Computed values

MoCo5 [P-62m] | r2SCAN | bulk modulus 222 GPa
C6H8BaN6O8 [P-1] | r²SCAN+rVV10 | bulk modulus 31 GPa
Sr3BN3 [P4/mmm] | PET-MAD-S 1.6 (machine-learned potential) | bulk modulus 69 GPa
ScZr9Al2 [P4/mmm] | r2SCAN | bulk modulus 94 GPa
CuZn2Si [Pmm2] | PBEsol | bulk modulus 92 GPa
SbAsTe3 [Pnma] | r²SCAN+D4 | bulk modulus 24 GPa
Mo4Ru5Ag [C2/m] | PBEsol | bulk modulus 277 GPa
zinc-blende ZnS [F-43m] | RPBE | bulk modulus 62 GPa [lab value: bulk modulus 76.9 GPa (sphalerite)]
Ca6Mg2N [Fm-3m] | r2SCAN | bulk modulus 28 GPa
ordered Ta0.5Nb0.5Au2 [Cmmm] | r2SCAN | bulk modulus 176 GPa
(H3O)UVO6 [P21/c] | r²SCAN+rVV10 | bulk modulus 46 GPa
barium tantalum gallium silicate (Ba3Ga3TaSi2O14) [P321] | r2SCAN | bulk modulus 101 GPa
Cs2TeBr4I2 [I4/mmm] | PBEsol | bulk modulus 11 GPa
CsRb3Cd2Pb2 [Pm] | r2SCAN | bulk modulus 12 GPa
Li2PtAl [F-43m] | PBEsol | bulk modulus 92 GPa
Fe [Pmmm] | r2SCAN | bulk modulus 165 GPa [lab value: Fe (α, Im-3m): bulk modulus 170 GPa]
C22H16Cd2N6O8 [P-1] | r²SCAN+rVV10 | bulk modulus 22 GPa
Al4NP3 [R3m] | PBEsol | bulk modulus 98 GPa
Ho2In [P63/mmc] | r2SCAN | bulk modulus 60 GPa
KLiS [P63/mmc] | r²SCAN+rVV10 | bulk modulus 31 GPa
MgZn2NF3 [P4/mmm] | r2SCAN | bulk modulus 131 GPa
CaMnIrO4 [P2/m] | SevenNet-0 (machine-learned potential) | bulk modulus 85 GPa
Nb2CAs MAX phase [P63/mmc] | PBEsol | bulk modulus 223 GPa [lab value: bulk modulus 224 GPa (295 K, synchrotron X-ray diffraction in a diamond anvil cell to 41 GPa)]
alpha-trigermanium tetranitride | r2SCAN | bulk modulus 186 GPa [lab value: bulk modulus 178 GPa (α)]